DFT results

## hexagonal Mg3Rh3Ga2B [P-62m]
r2SCAN meta-GGA results
incompressibility: 129 GPa

## cubic CsPbCl3 [Pm-3m]
PBE+D3 results
incompressibility: 24 GPa
experimental value: bulk modulus 20.5 GPa (cubic perovskite, single crystal, 323 K, adiabatic, Hill average from single-crystal elastic constants, ultrasonic pulse)

## tetragonal VMn2Rh [P4/mmm]
r2SCAN meta-GGA results
incompressibility: 147 GPa

## orthorhombic Sc2CuZn3 [Pmm2]
r2SCAN meta-GGA results
incompressibility: 90 GPa

## hexagonal Pd2Ge3 [P63/mmc]
r2SCAN meta-GGA results
incompressibility: 118 GPa

## Ga2S3 [R-3m]
r²SCAN+D4 results
incompressibility: 46 GPa
experimental value: Ga2S3 (Cc): bulk modulus 49 GPa (powder, high-pressure X-ray diffraction data of Lai et al.)

## tetragonal Sc3Ir2Pt [P4/mmm]
r2SCAN meta-GGA results
incompressibility: 170 GPa